First-principles data

| crystal | symmetry | system | functional | remark | result | experiment |
|---|---|---|---|---|---|---|
| MgPtO₃ | R3c | - | r2SCAN shifted to the HSE06 gap | - | index of refraction at 589 nm for light polarized perpendicular to the c-axis 2.79; RI at 589 nm (along c) 2.89 | - |
| ordered LiIn₀.₅Ga₀.₅Te₂ | I-4 | - | r2SCAN+rVV10 | - | elastic stiffness C11 39.9 GPa; elastic stiffness C12 20.9 GPa; elastic stiffness C13 25.9 GPa; elastic stiffness C33 42.2 GPa; elastic stiffness C44 19.0 GPa; elastic stiffness C66 14.7 GPa | - |
| chalcopyrite zinc silicon arsenide | - | Al_Zn, in the growth that favours it most | r2SCAN with HSE06 band edges | further charges may be stable | ΔE_f(q = +1) with the Fermi energy at the VBM -0.34 eV; ΔE_f(q = 0) with the Fermi energy at the VBM 1.39 eV | - |
| Ga2GeTe | P-4m2 | - | r2SCAN+rVV10 | - | atomic volume 26.1 Å³ per atom | - |
| WSi/HfO₂ | - | - | DFT (r2SCAN) | a learned potential made the glass; this method failed a lab check: effective work function on HfO₂ | metal gate effective work function 4.002 eV | - |
| dimolybdenum phosphide | P2₁/m | - | DFT (r2SCAN) | - | DOS at E_F 0.50 per eV per atom | - |
| Mg₂RhAl₄Ge₂ | I4/mmm | - | DFT (r2SCAN) | - | formation energy -0.41 eV/atom | - |
| MoRu₂Cu | P4/mmm | - | HISS | - | calculated bandgap 0.00 eV | - |
| Co₃PtMn₄ | Im-3m | - | HISS | - | density of electronic states g(E) within roughly 0.2 eV on either side of the Fermi level 0.625 states/eV per atom; spin polarisation near the Fermi level -55.79 %; largest local magnetic moment (spin contribution) 4.237 μ_B | - |
| Mg₂MoInO₆ | R3 | - | PBEsol+DMFT | - | maximum PM-phase persistent d-shell moment 0.832 μ_B; largest instantaneous d-shell moment m_inst 1.628 μ_B | - |
| ordered BaTe₀.₈Se₀.₂ | Immm | at 600 K | r2SCAN+rVV10 | - | frequency at 50% cumulative lattice thermal conductivity 42 cm-1; frequency at 90% cumulative lattice thermal conductivity 79 cm-1 | - |
| TaW3 | Fm-3m | - | DFT (r2SCAN) | - | L* (CIELAB colour) 78; CIELAB a* 3; b* 1; C* 4 | - |
| Na₂NbO₂(AsO₄) | C2/c | (110) facet, top layer 2 O, then Na, from the bulk band edges | hybrid DFT (HSE06) | - | surface IP 8.29 eV | - |
| Fe₅Pb | P-3m1 | spins ferromagnetic | WC | - | magnetic moment per atom 1.91 μB/atom | - |
| BaMgN₄ | C2 | - | hybrid DFT (HSE06) | - | density of electronic states g(E) within roughly 0.4 eV on either side of the Fermi level 0.373 states/eV per atom | - |
| Tl₂MoBr₄Cl₂ | C2/m | - | r2SCAN+U+rVV10 | - | convex hull distance ΔE_hull 18 meV per atom; density ρ 5.73 g/cc; formation energy E_f calculated with spin–orbit coupling (SOC) -0.919 eV/atom | - |
| amorphous Si-Al-Ca-O (cation ratio Si:Al:Ca = 57:36:7) | - | - | DFT (r2SCAN) | a learned potential made the glass | static relative permittivity 5.605 | - |
| GePb2Te3 | P-3m1 | at 6 GPa | hybrid DFT (HSE06) | - | lowest zone-centre optic mode frequency (negative when imaginary) 51.33 cm-1 | - |
| Ba₂ScMoO₆ | P4₂/mnm | - | r2SCAN+U | - | mean atomic spin moment of molybdenum including its induced spin density 1 μ_B | - |
| gallium | Immm | - | the learned potential PET-MAD, at its own relaxed structure and not DFT's | - | volume after relaxation with a machine learning potential 19.95 Å³ per atom; MLIP formation energy (MLIP-relaxed structures) 0.015 eV/atom; energy relative to competing phases from a machine-learning potential at its own optimized geometries 15 meV per atom | Ga (Cmcm): volume 18.63 Å³/atom (220 K, diffraction) |
| RhSn₂ | Cmce | -2% uniaxial strain along [100] | DFT (r2SCAN) | - | calculated bandgap 0.00 eV | unstrained RhSn2 (C16, I4/mcm): band gap 0 eV (a metal, no gap) |
| Ag₃₁Pb₂Cu₁₆O₄(PO₄)₁₅ | P1 | - | DFT (r2SCAN) | - | formation energy -1.21 eV/atom | - |
| Hf₂NbC₃ | Pnma | - | DFT (r2SCAN) | - | L* (CIELAB colour) 66; CIELAB a* -3; b* -5; C* 5 | - |
| ordered ZnTe₀.₂₅Se₀.₇₅ | P-43m | Se_Zn | r2SCAN+rVV10 with HSE06 band edges | further charges may be stable | E(2+/+) - E_VBM 0.09 eV; E_CBM - E(2+/+) 2.04 eV; E(+/0) - E_VBM 0.40 eV; E_CBM - E(+/0) 1.73 eV; E(0/2−) - E_VBM 1.50 eV; E_CBM - E(0/2−) 0.63 eV | - |
| Ba3CaSb2 | Immm | - | r2SCAN+rVV10 | - | Bader volume averaged over Ba sites 34.2 Å^3; Bader volume averaged over Ca sites 23.1 Å^3; Bader volume averaged over Sb sites 58.0 Å^3 | - |
| V₂GeN | P6₃/mmc | - | DFT (r2SCAN) | - | magnetic moment per atom 0.00 μB/atom | - |
| CaSnF₆ | P312 | at 4 GPa | hybrid DFT (HSE06) | - | calculated lowest direct bandgap 8.174 eV | - |
| P63mc AlN(11-20) on Pbca HfO2(010) | - | - | r2SCAN+rVV10 with HSE06 band edges | - | VBM of AlN relative to HfO₂ 0.94 eV; CBM of AlN relative to HfO₂ 0.58 eV | - |
| AgGaSeTe | Cc | at 1.5 GPa | PBEsol+D3 | doubtful: this method may have relaxed the cell to another structure than the given one | calculated bandgap 0.54 eV | - |
| CaCu₃(P₂O₇)₂ | P2₁/c | - | hybrid DFT (HSE06) | - | calculated bandgap 3.91 eV | - |
| K₃NpSn₂S₆ | C2/m | - | r2SCAN+rVV10 | - | per-atom electron population of the occupied K(3p) states 6.0; mean energy of the filled potassium 3p states measured from the Fermi level -14.05 eV; per-atom electron population of the occupied Np(6d) states 2.4; per-atom electron population of the occupied Np(5f) states 3.9; mean energy of the filled neptunium 5f states measured from the Fermi level -1.26 eV; per-atom electron population of the occupied Sn(5s) states 1.8 | - |
| Y₃Pd₃Ga₂ | Cmcm | - | DFT (r2SCAN) | - | imaginary part of the interband dielectric function at 0.5 eV 93; imaginary part of the interband dielectric function at 0.75 eV 53; imaginary part of the interband dielectric function at 1 eV 42; imaginary part of the interband dielectric function at 1.25 eV 33; imaginary part of the interband dielectric function at 1.5 eV 25; imaginary part of the interband dielectric function at 2 eV 13 | - |